Simulation summary

Calculations on MnO(OH) (Pmn21) with r2SCAN+rVV10 yield a calculated least direct gap of 1.41 eV.
Calculations on orthorhombic SrTi2O4 (Cmcm, no. 63) with r2SCAN yield a largest atomic moment of 0.17 μB, a magnetisation of 0.00 T and a lead of parallel spins over the best other order of -13.6 meV per magnetic atom.
With LDA, we obtain for zinc-blende InP (F-43m) (at 3 GPa) a volume of 23.8 Å³/atom. Experimentally, InP (F-43m) at ambient pressure has a volume of 25.41 Å³/atom (diffraction).
Calculations on cubic CaH2 (Fm-3m, no. 225) (under an applied pressure of 1.5 GPa) with PBEsol (remark: without LO-TO splitting) yield a highest zone-center phonon frequency of 966 cm-1.
With r2SCAN, we obtain for BeAlB (F-43m) a calculated band gap of 0.00 eV.
With revPBE, we obtain for rock-salt LuS (Fm-3m, no. 225) a density of states within about 0.2 eV of the Fermi level of 0.399 states/eV per atom and a mean Fermi velocity of 9.728 10⁵ m/s.
With mBJ, we obtain for triclinic KSi3AsS5 (P1, no. 1) a calculated excess of the least direct gap over the band gap in mBJ of 0.04 eV.
With an optimally tuned hybrid (PBE-based), we obtain for rutile GeO2 (P42/mnm) a tuned share of exact exchange at short range of 26.6 % and a spread of the Wannier function that it's tuned on of 0.78 Å².